{"compound": "NiSiP2", "space_group": "P-4m2, tetragonal", "method": "DFT-LDA", "wavenumber of the lowest-lying optical phonon at the Brillouin zone centre (negative if imaginary) [1/cm]": 137.1}
{"compound": "Ca2VO3", "space_group": "P-3m1, trigonal", "system": "at 600 K", "method": "r²SCAN+U", "κ_L [W/m·K]": 12, "lattice thermal conductivity without isotope scattering [W/m·K]": 12, "lattice thermal conductivity including grain-boundary scattering (100 nm grains) [W/m·K]": 8.6, "lattice contribution to the thermal diffusivity [mm²/s]": 3.6, "C_V [MJ/(m³ K)]": 3.20, "heat-capacity-weighted anharmonic phonon linewidth as a percentage of frequency": 2.2}
{"compound": "Li2PbGeTe4", "space_group": "Cm, monoclinic", "method": "r²SCAN+rVV10", "5s-projected electron count per Te site in the occupied bands": 1.8, "normalized first moment of the occupied Te 5s projected density of states about the VBM [eV]": -10.65, "5p-projected electron count per Te site in the occupied bands": 4.5, "normalized first moment of the occupied Te 5p projected density of states about the VBM [eV]": -2.05}
{"compound": "VCrPt4", "space_group": "Pmmm", "system": "+3% uniaxial strain along [010]", "method": "DFT (r2SCAN)", "remark": "doubtful", "wavenumber of the lowest-lying optical phonon at the Brillouin zone centre (negative if imaginary) [1/cm]": 57.95}
{"compound": "TaMo3S4Se4", "space_group": "P3m1, trigonal", "method": "r²SCAN+D3(BJ)", "wavenumber of the lowest-lying optical phonon at the Brillouin zone centre (negative if imaginary) [1/cm]": 17.29}
{"compound": "cubic trisilver phosphate(110)", "method": "DFT (r2SCAN)", "specific surface energy [J m-2]": 0.46}
{"compound": "Lu2NiMnO6", "space_group": "P21/c", "method": "r²SCAN+U", "crystallographic density D_x [g/cm3]": 8.83, "energy above the lowest-energy combination of other phases [meV/atom]": -13}
{"compound": "Ta4Nb", "space_group": "R-3m, rhombohedral", "method": "HSE03", "wavenumber of the lowest-lying optical phonon at the Brillouin zone centre (negative if imaginary) [1/cm]": 100.7}
{"compound": "SrZr5O11", "space_group": "P21/c", "method": "r²SCANh", "ion-clamped dielectric constant": 3.80, "lowest zone-center optical phonon frequency [1/cm]": 48, "highest zone-centre phonon wavenumber with the longitudinal-optical (LO) correction [1/cm]": 825}
{"compound": "rock salt lithium hydride", "lab value": "shear modulus = 35.6 GPa (powder, ultrasonic pulse-echo), Young's modulus = 79.3 GPa (polycrystal, 298 K, 7Li isotope, Voigt average of single-crystal constants, ultrasound), C11 = 66.33 GPa (single crystal, 298 K, natural Li isotopes, adiabatic), C12 = 15 GPa (single crystal, ultrasonic), C44 = 46.04 GPa (single crystal, 298 K, natural Li isotopes, adiabatic)", "method": "DFT-LDA", "isotropic shear modulus μ (Hill approximation) [GPa]": 49.11, "E_Hill [GPa]": 105.0, "second-order elastic constant C11 [GPa]": 101.4, "second-order elastic constant C12 [GPa]": 10.22, "second-order elastic constant C44 [GPa]": 51.60}
{"compound": "IrIn2Sn", "space_group": "Cmcm, orthorhombic", "method": "DFT (r2SCAN)", "lightness in the CIE L*a*b* color space": 80, "a*": -1, "CIELAB b*": 2, "metric chroma C*_ab": 2}
{"compound": "Li2PtAl(331)", "space_group": "F-43m, cubic", "method": "DFT (r2SCAN)", "specific surface energy [J m-2]": 1.05}